DFT results

| Formula | Symmetry | Functional | Remark | Result | lab value |
|---|---|---|---|---|---|
| orthorhombic BaCu4Te3 | #63 | DFT (r2SCAN) | - | rate of change of the band gap with pressure -40.3 meV/GPa; computed hydrostatic deformation potential of the gap (dE_g/dlnV) 1.86 eV; computed change in the smallest direct energy gap per unit volumetric strain 1.86 eV; bulk modulus −V(∂P/∂V) 46.3 GPa | - |
| monoclinic Ba2Ti3O8 | #12 | DFT (r2SCAN) | - | rate of change of the band gap with pressure 5.1 meV/GPa; computed hydrostatic deformation potential of the gap (dE_g/dlnV) -0.62 eV; computed change in the smallest direct energy gap per unit volumetric strain -0.74 eV; bulk modulus −V(∂P/∂V) 121 GPa | - |
| monoclinic Sb(SeO3)F | #11 | r²SCAN+rVV10 | - | rate of change of the band gap with pressure -70.1 meV/GPa; computed hydrostatic deformation potential of the gap (dE_g/dlnV) 1.55 eV; computed change in the smallest direct energy gap per unit volumetric strain 0.27 eV; bulk modulus −V(∂P/∂V) 22.1 GPa | - |
| RhRuF6 | R-3 | DFT (r2SCAN) | - | rate of change of the band gap with pressure -4.3 meV/GPa; computed hydrostatic deformation potential of the gap (dE_g/dlnV) 0.25 eV; computed change in the smallest direct energy gap per unit volumetric strain 0.19 eV; normalized volume derivative of the magnetic moment, (V/M)(dM/dV) 0.35; bulk modulus −V(∂P/∂V) 58.9 GPa | - |
| Al5As2PSe3 | Pmm2 | DFT (r2SCAN) | - | rate of change of the band gap with pressure -56.1 meV/GPa; computed hydrostatic deformation potential of the gap (dE_g/dlnV) 3.04 eV; computed change in the smallest direct energy gap per unit volumetric strain 2.22 eV; bulk modulus −V(∂P/∂V) 54.2 GPa | - |
| monoclinic Y2MnCrO6 | #14 | r²SCAN+U | - | rate of change of the band gap with pressure 1.2 meV/GPa; computed hydrostatic deformation potential of the gap (dE_g/dlnV) -0.24 eV; computed change in the smallest direct energy gap per unit volumetric strain -0.89 eV; normalized volume derivative of the magnetic moment, (V/M)(dM/dV) 0.26; bulk modulus −V(∂P/∂V) 195 GPa | - |
| Ca3SbP | Pmmn | r²SCAN+rVV10 | - | rate of change of the band gap with pressure -29.0 meV/GPa; computed hydrostatic deformation potential of the gap (dE_g/dlnV) 1.30 eV; computed change in the smallest direct energy gap per unit volumetric strain 1.30 eV; bulk modulus −V(∂P/∂V) 45.0 GPa | - |
| cubic Mg3HgS4 | #215 | DFT (r2SCAN) | - | rate of change of the band gap with pressure 53.5 meV/GPa; computed hydrostatic deformation potential of the gap (dE_g/dlnV) -3.17 eV; computed change in the smallest direct energy gap per unit volumetric strain -3.17 eV; bulk modulus −V(∂P/∂V) 59.3 GPa | - |
| hexagonal NaBeAs | #194 | DFT (r2SCAN) | - | rate of change of the band gap with pressure 6.5 meV/GPa; computed hydrostatic deformation potential of the gap (dE_g/dlnV) -0.27 eV; computed change in the smallest direct energy gap per unit volumetric strain -5.50 eV; bulk modulus −V(∂P/∂V) 41.1 GPa | - |
| MnV3(PO4)6 | P1 | r²SCAN+U | - | rate of change of the band gap with pressure 12.1 meV/GPa; computed hydrostatic deformation potential of the gap (dE_g/dlnV) -0.80 eV; computed change in the smallest direct energy gap per unit volumetric strain -1.00 eV; normalized volume derivative of the magnetic moment, (V/M)(dM/dV) 0.24; bulk modulus −V(∂P/∂V) 66.4 GPa | - |
| trigonal CaPtTeO6 | #149 | DFT (r2SCAN) | - | rate of change of the band gap with pressure 14.6 meV/GPa; computed hydrostatic deformation potential of the gap (dE_g/dlnV) -1.50 eV; computed change in the smallest direct energy gap per unit volumetric strain -1.59 eV; bulk modulus −V(∂P/∂V) 102 GPa | - |
| monoclinic LiSbS2 | #15 | DFT (r2SCAN) | - | rate of change of the band gap with pressure -261 meV/GPa; computed hydrostatic deformation potential of the gap (dE_g/dlnV) 7.31 eV; computed change in the smallest direct energy gap per unit volumetric strain 5.82 eV; bulk modulus −V(∂P/∂V) 28.0 GPa | - |
| rhombohedral PrAlO3 | - | DFT (r2SCAN) | 4f levels left out | rate of change of the band gap with pressure -6.9 meV/GPa; computed hydrostatic deformation potential of the gap (dE_g/dlnV) 1.43 eV; computed change in the smallest direct energy gap per unit volumetric strain 1.75 eV; bulk modulus −V(∂P/∂V) 206 GPa | - |
| paralaurionite (Pb(OH)Cl) | - | r²SCAN+rVV10 | - | rate of change of the band gap with pressure -32.7 meV/GPa; computed hydrostatic deformation potential of the gap (dE_g/dlnV) 1.21 eV; computed change in the smallest direct energy gap per unit volumetric strain 1.20 eV; bulk modulus −V(∂P/∂V) 36.8 GPa | - |
| orthorhombic SrCu2GeSe4 | #40 | DFT (r2SCAN) | - | rate of change of the band gap with pressure 20.6 meV/GPa; computed hydrostatic deformation potential of the gap (dE_g/dlnV) -0.94 eV; computed change in the smallest direct energy gap per unit volumetric strain -0.62 eV; bulk modulus −V(∂P/∂V) 45.8 GPa | - |
| trigonal Ga2Cr4O9 | #165 | r²SCAN+U | - | rate of change of the band gap with pressure 9.5 meV/GPa; computed hydrostatic deformation potential of the gap (dE_g/dlnV) -2.24 eV; computed change in the smallest direct energy gap per unit volumetric strain -2.24 eV; normalized volume derivative of the magnetic moment, (V/M)(dM/dV) 0.22; bulk modulus −V(∂P/∂V) 235 GPa | - |
| triclinic Zn2Cr3O8 | #2 | r²SCAN+U | - | rate of change of the band gap with pressure -3.6 meV/GPa; computed hydrostatic deformation potential of the gap (dE_g/dlnV) 0.56 eV; computed change in the smallest direct energy gap per unit volumetric strain 0.23 eV; normalized volume derivative of the magnetic moment, (V/M)(dM/dV) 0.48; bulk modulus −V(∂P/∂V) 156 GPa | - |
| tetragonal TlInTe2 | I4/mcm | r²SCAN+rVV10 | - | rate of change of the band gap with pressure -177 meV/GPa; computed hydrostatic deformation potential of the gap (dE_g/dlnV) 4.69 eV; computed change in the smallest direct energy gap per unit volumetric strain 2.98 eV; bulk modulus −V(∂P/∂V) 26.5 GPa | bulk modulus 19.4 GPa (tetragonal TlSe-type (B37), powder, high-pressure synchrotron XRD) |
| rhombohedral Ba2La2MgTi3O12 | #166 | DFT (r2SCAN) | - | rate of change of the band gap with pressure 9.8 meV/GPa; computed hydrostatic deformation potential of the gap (dE_g/dlnV) -1.69 eV; computed change in the smallest direct energy gap per unit volumetric strain -1.69 eV; bulk modulus −V(∂P/∂V) 172 GPa | - |
| tetragonal SrNi2S3 | #92 | DFT (r2SCAN) | - | rate of change of the band gap with pressure 43.1 meV/GPa; computed hydrostatic deformation potential of the gap (dE_g/dlnV) -2.56 eV; bulk modulus −V(∂P/∂V) 59.4 GPa | - |
| monoclinic SrCa3Mn4O12 | #6 | r²SCAN+U | - | rate of change of the band gap with pressure 22.9 meV/GPa; computed hydrostatic deformation potential of the gap (dE_g/dlnV) -4.38 eV; normalized volume derivative of the magnetic moment, (V/M)(dM/dV) 0.53; bulk modulus −V(∂P/∂V) 191 GPa | - |
| orthorhombic C4H5BrN2S | #29 | r²SCAN+rVV10 | - | rate of change of the band gap with pressure 5.1 meV/GPa; computed hydrostatic deformation potential of the gap (dE_g/dlnV) -0.07 eV; computed change in the smallest direct energy gap per unit volumetric strain -0.36 eV; bulk modulus −V(∂P/∂V) 14.3 GPa | - |
| triclinic C15H13BrN2 | #2 | r²SCAN+rVV10 | - | rate of change of the band gap with pressure -118 meV/GPa; computed hydrostatic deformation potential of the gap (dE_g/dlnV) 1.24 eV; computed change in the smallest direct energy gap per unit volumetric strain 1.17 eV; bulk modulus −V(∂P/∂V) 10.5 GPa | - |
| triclinic C9H12O5 | #2 | r²SCAN+rVV10 | - | rate of change of the band gap with pressure -67.2 meV/GPa; computed hydrostatic deformation potential of the gap (dE_g/dlnV) 0.96 eV; computed change in the smallest direct energy gap per unit volumetric strain 0.98 eV; bulk modulus −V(∂P/∂V) 14.2 GPa | - |